Measured properties

By experiment, one obtains for Sr2CrWO6 (Fm-3m, Z = 4, polycrystal, X-ray Rietveld refinement) a volume of the conventional unit cell of 478.2 Å³.
Measurements on Fe17Lu2 (Ni17Th2 type, P63/mmc, Z = 2) yield a volume of the conventional unit cell of 501 Å³.